Computed values

Crystal & Space group & Case & Functional & Result & experimental value \\
\hline
BaSc2(SeO3)4 & P-1 & holes & r2SCAN+SOC & S at carrier concentration 1e+18 cm⁻³ and T = 900 K 754 μV/K; S at carrier concentration 1e+19 cm⁻³ and T = 900 K 556 μV/K; S at carrier concentration 1e+20 cm⁻³ and T = 900 K 358 μV/K; S at carrier concentration 1e+21 cm⁻³ and T = 900 K 161 μV/K & - \\
InAlB2N4 & #6 & -2.25% [001] uniaxial strain & GGA-PBEsol & E_strain 5.876 meV per atom; applied uniaxial stress (σ > 0 for tension) -9.106 GPa & - \\
LaMgIn4O8 & #160 & - & r²SCAN & interband ε2 at 0.5 eV 0.00; interband ε2 at 0.75 eV 0.00; interband ε2 at 1 eV 0.28; interband ε2 at 1.25 eV 2.3; interband ε2 at 1.5 eV 3.2; interband ε2 at 2 eV 0.76 & - \\
NaCo2(SO3)2(OH)·H2O & P-1 & - & r2SCAN+U+rVV10 & principal component of the electric field gradient at the sodium site -1.25 ×10²¹ V/m²; EFG asymmetry parameter η at the Na site 0.29; magnitude of the Na quadrupole coupling constant 3.15 MHz; highest pure quadrupole resonance frequency of sodium 1.60 MHz & - \\
La2SbO2 & #139 & - & HSE06 & volume per atom 23.0 Å³/atom & - \\
SiSe2 & P21/c & - & r2SCAN+rVV10 & volume per atom 26.6 Å³/atom & SiSe2 (Ibam): volume 28.28 Å³/atom (diffraction) \\
NaAl(CO3)(OH)2 & #74 & - & r²SCAN & n-type DOS effective mass 0.57 mₑ; effective density of states in the conduction band at 300 K 1.1e+19 per cm³; energy of the next conduction band above the lowest one 0.58 eV; hole effective mass 7.6 mₑ; m*_DOS,h 10 mₑ; valence-band effective DOS at 300 K 8.2e+20 per cm³ & - \\
BaCu2InSe4 & #121 & - & r2SCAN+rVV10 & colour parameter L* 58; CIELAB red-green coordinate a* 5; yellowness (b*) -6; C* value in CIELAB color space 7 & - \\
TlHI2 & #14 & - & r2SCAN+rVV10 & Tl 6s PDOS per atom integrated over occupied states 2.0; mean energy of the filled thallium 6s states measured from the valence band edge -3.99 eV; Tl 6p PDOS per atom integrated over occupied states 0.9; H 1s PDOS per atom integrated over occupied states 0.7; mean energy of the filled hydrogen 1s states measured from the valence band edge -5.00 eV; I 5p PDOS per atom integrated over occupied states 5.2 & - \\
C51H33Cl3O4S4 & P1 & at 2 GPa & DD-RSH-CAM & computed electronic band gap 4.62 eV & - \\
Ti4VN5 & #87 & - & r²SCAN & crystal density 5.52 g/cm³; energy above the lowest-energy combination of other phases 7 meV per atom; cohesive energy Ec 6.55 eV atom⁻¹; N(EF) 0.27 per eV per atom & - \\
Ba6Sb3IBr2 & #12 & - & r2SCAN+rVV10 & average Ba Bader charge 1.35 e; average Sb Bader charge -1.85 e; average I Bader charge -0.84 e; average Br Bader charge -0.87 e & - \\
Sn2PoSe6 & #12 & - & HSE06 & computed direct band gap 1.60 eV; bandgap calculated with spin–orbit coupling (SOC) 0.89 eV; computed min. direct gap (incl. SOC) 1.40 eV & - \\
Ir7Al3 & #12 & -2% (010) biaxial strain & GGA-PBEsol & volume per atom 13.5 Å³/atom & - \\
BiCrNbO6 & Cmm2 & - & r2SCAN+U & bulk modulus divided by modulus of rigidity 2.23; longitudinal speed of sound 6.61 km s⁻¹; transverse sound velocity 3.50 km s⁻¹; average sound velocity 3.91 km s⁻¹; Debye temp. 506 K; κ_min 1.4 W/m-K & - \\
PtAs2 & #58 & - & HSE06 & computed electronic band gap 0.00 eV & PtAs2 (Pa-3): band gap 0.5 eV \\